Computed values

[r²SCAN] Mn₂CrB₆ in Immm: states at the Fermi level per eV per atom of its element (Cr 3d) = 0.43, states at the Fermi level per eV per atom of its element (Mn 3d) = 0.19, states at the Fermi level per eV per atom of its element (B 2p) = 0.019
[r²SCAN] TaPtCuO₆ in P4₂nm: nearest neighbours (Ta–O) = 1.96 Å, nearest neighbours (Cu–O) = 1.97 Å, nearest neighbours (Pt–O) = 1.97 Å
[r²SCAN] SnCu₈S₈ in P-4m2: width of hyperbolic range = 0.00 eV, mean interband ε2 from 800 to 2500 nm = 9.1
[r²SCAN] Ni₂SnSeS₂ in C2/m: lattice constant a = 12.31 Å, lattice constant b = 6.716 Å, lattice constant c = 5.190 Å, density = 5.873 g/cm³, mean distance to the nearest neighbour = 2.344 Å, β of the conventional cell = 91.78 °
[r²SCAN] Mo2B3 in Cmcm, (110) surface, ending in Mo over Mo and B: tensile surface stress averaged over directions = 2.3 N/m
[r2SCAN+rVV10] VCoSe₂ in P-4m2: magnetic moment = 0.00 μB per atom
[r²SCAN] LaMgIrZn2 in Imm2: width of hyperbolic range = 0.00 eV, mean interband ε2 from 800 to 2500 nm = 50
[PBEsol+DMFT at 600 K] Bi2Fe4O9 in Pbam: magnetic ions' share of the states at the poorer edge of that gap = 6 %
[HSE] MgCaBaF₆ in P-31c, (10-11) facet, top layer F (out of BaF₂), then Mg and F, from the bulk band edges: surface ionization energy = 9.94 eV
[r²SCAN] Fe2Pt in Immm: elastic constant (C11) = 352 GPa, elastic constant (C12) = 165 GPa, elastic constant (C13) = 118 GPa, elastic constant (C22) = 216 GPa, elastic constant (C23) = 191 GPa, elastic constant (C33) = 273 GPa
[r²SCAN] Al₂CS in P-4m2, 300 K: frequency below which heat is carried (50%) = 143 cm-1, frequency below which heat is carried (90%) = 265 cm-1
[the RPA on formation and cohesion (on r2SCAN's orbitals)] GeTe3 in Pmm2: cohesive energy by the RPA = 2.52 eV per atom, formation energy by the RPA = 0.11 eV per atom
[a dielectric-dependent hybrid+SOC] β-Al0.5Ga1.5O3/β-Al1.25Ga0.75O3 on β-Al0.25Ga1.75O3(010) (remark: this method failed a lab check: barrier for holes): hole barrier from the first layer into the second = 0.126 eV
[HSE] SnGeO3 in P21/c, (110) surface, ending in Sn over 2 O, from the bulk band edges: surface ionization energy = 5.32 eV
[GGA-PBE] cotunnite (PbCl₂): theoretical band gap = 3.75 eV; vs experiment: band gap 4.86 eV (probably a direct gap, at an unstated temperature, from optical spectra, on microcrystals embedded in NaCl)
[r2SCAN+U+rVV10] CuBr2·4H2O in P21/c: energy above hull = 0.0 meV/atom, density = 2.95 g/cm³